DFT results

1. NaAu(IO3)4 (P1): DD-r2SCANH with spin-orbit coupling excess of the smallest direct bandgap over the fundamental bandgap at the DD-r2SCANH level 0.03 eV
2. Ti4NbN5 (R-3m): r2SCAN volume 10 A^3/atom
3. LiSnBr3 (R3c): r2SCAN+rVV10 volume 29 A^3/atom
4. cadmium cyanamide (R-3m), at 20 gigapascals: PET-MAD-S 1.6 (machine-learned potential) volume 11 A^3/atom [measured: CdCN2 (R-3m) at ambient pressure: volume = 13.10 Å³/atom (diffraction)]